Task: estimate the r²SCAN result for SrCu3Si (P4/nmm).
Answer: α_sol (flat surface) 39 %, plasmonic figure of merit −ε′/ε″ at 555 nm 0.47, optical reflectivity at a wavelength of 555 nm 60 %, visible light transmission (VLT) at 10 nm film thickness 31 %, difference in %R between polarizations (λ = 555 nm) 19 points and ratio of the second-largest to the largest principal plasma energy 0.75

Q: What does r²SCAN give for B19 AuTi?
A: The crystal density is 12.05 g/cm3, the signed distance to the hull of all other phases (positive above) is -23 meV atom⁻¹, the cohesive energy per atom is 4.53 eV atom⁻¹ and the DOS(E_F) is 0.77 per eV per atom.

Q: What does r²SCAN give for NaLiTmTl5 (P4/mmm)?
A: The formation energy from the elements is -0.17 eV atom⁻¹.

Task: estimate the HSE06 result for InCdScO₄ (R3m) (pressurized to 7.5 GPa).
Answer: calculated smallest direct gap 2.882 eV

Task: estimate the r²SCAN result for Th4Ge3 (R-3m).
Answer: formation energy from the elements -0.66 eV atom⁻¹

Q: What does rSCAN give for CuAu-ordered In₀.₅Ga₀.₅P (ε_biax = +1% in the (001) plane)?
A: The electron effective mass is 0.10 mₑ.
In the lab, In0.5Ga0.5P (alloy, F-43m) shows an electron mass of 0.092 m_e (film, optically detected cyclotron resonance).

Q: What does r²SCAN give for PdLi₂Na₂H₄ (I4/mmm)?
A: The net magnetic moment μ is 0.00 μB per atom.

Task: estimate the r²SCAN+rVV10 result for TiK₂OF₄ (Pnma).
Answer: formation energy from the elements -3.43 eV atom⁻¹

Task: estimate the r²SCAN+rVV10 result for GeTe (Pnma).
Answer: effective hole mass m_h* along the direction of largest mass 1.08 mₑ, energy separation between the highest and second-highest valence bands at the VBM k-point 0.44 eV, minimum energy separation to the next conduction band for states near the CBM 1.31 eV, closest approach in energy of the top valence band to the next lower band around the VBM 0.24 eV and mean effective mass m* of the heavier charge carrier 0.27 mₑ
Measurements on GeTe (R3m) find a hole mass of 0.3 m_e (2e+20 carriers per cm³, density-of-states).

Q: What does r²SCAN give for Au₃Fe (P4/mmm)?
A: The formation energy from the elements is 0.12 eV atom⁻¹.

Q: What does r²SCAN give for MoVP₂ (P6₃/mmc)?
A: The shear modulus G is 138 GPa and the tensile modulus is 338 GPa.

Task: estimate the PBEsol result for the (101̄0) NiAs-type chromium antimonide surface (P6₃/mmc) (t_film = 10.3 Å).
Answer: E_surf 1.17 J/m2

Q: What does r²SCAN give for BeSb₂ (I4₁/amd)?
A: The net magnetic moment μ is 0.00 μB per atom.

Q: What does r²SCAN give for Mo₂CSi (P6̄m2)?
A: The minimum optical phonon frequency ω_min at the Γ point (imaginary modes negative) is 189.3 cm^-1, the phonon-limited basal-plane resistivity at 300 K is 29.68 μΩ·cm, the phonon-induced electrical resistivity in the c direction at 300 K is 15.97 μΩ·cm, the electron-phonon coupling parameter is 0.350 and the electron mean free path at 300 K is 6.944 nm.

Q: What does PBEsol give for rock-salt calcium sulfide (Fm3̄m) (pressurized to 4 GPa)?
A: The calculated energy gap is 2.00 eV.
Measurements on CaS (Fm-3m) at ambient pressure find a band gap of 4.4 eV (indirect).

Task: estimate the r²SCAN+rVV10 result for CdCl2-type nickel chloride.
Answer: crystal density 3.66 g/cm3, signed distance to the hull of all other phases (positive above) -369 meV atom⁻¹ and cohesive energy per atom 3.64 eV atom⁻¹
Experiment gives it a density of 3.51 g/cm³ (hexagonal) and a cohesive energy of 3.37 eV per atom (heats of formation).